Simulation summary

Formula	Space group	System	Method	Remark	Result	expt.
orthorhombic Pr6N3S4Br (101)	No. 62	Pr-terminated, with Pr2NS2Br beneath, from the bulk band edges	r²SCAN	4f levels left out	VBM depth below vacuum 4.83 eV	-
tetragonal BaZrO3	No. 140	(001) biaxial strain, ε = +3%	r²SCAN	without LO-TO splitting	highest optical phonon frequency at Γ 507 1/cm	unstrained BaZrO3 (cubic perovskite, Pm-3m): highest zone-centre phonon = 516 cm⁻¹ (single crystal, infrared reflectivity with Kramers-Kronig analysis)